DFT results

[r²SCAN] In [I4/mmm]: relative variation of the superconducting energy gap Δ = 36 %, λ_L = 27 nm, coherence length = 230 nm, electronic specific heat coefficient γ including electron-phonon enhancement = 2.0 mJ/(K² mol of formula units), density of states at the Fermi level for both spins = 0.40 per eV per atom, intraband plasma frequency Ω_p = 10.6 eV [expt.: Sommerfeld coefficient 1.672 mJ/(mol K²), plasma energy 10.9 eV (unrestricted Drude plus two-Lorentz fit)]